{"formula": "ordered PdSe0.5S1.5", "sg": "No. 4", "case": "-0.8% biaxial strain in the (001) plane", "xc": "r2SCAN+rVV10", "a [Å]": 5.601, "lattice constant b [Å]": 5.501, "lattice constant c [Å]": 7.705, "density ρ [g/cm^3]": 5.428, "mean NN distance [Å]": 2.218, "shortest bond length from Se to its first coordination sphere [Å]": 2.238}
{"formula": "corundum-type Cr2O3", "experimental value": "a = 4.93, c = 13.51 Å", "xc": "r2SCAN", "a [Å]": 4.947, "lattice constant c [Å]": 13.645}
{"formula": "CsCl-type PdAl", "experimental value": "a = 3.043 Å (CsCl type, high-temperature modification, X-ray diffraction)", "xc": "HSEsol", "a [Å]": 3.031}
{"formula": "UCdO4", "sg": "No. 65", "experimental value": "a = 6.849 Å (X-ray powder diffraction, on the paper's own axes)", "xc": "r2SCAN", "a [Å]": 6.871, "lattice constant b [Å]": 7.059, "lattice constant c [Å]": 3.526, "density ρ [g/cm^3]": 8.047, "mean NN distance [Å]": 2.073, "shortest bond length from U to its first coordination sphere [Å]": 1.944}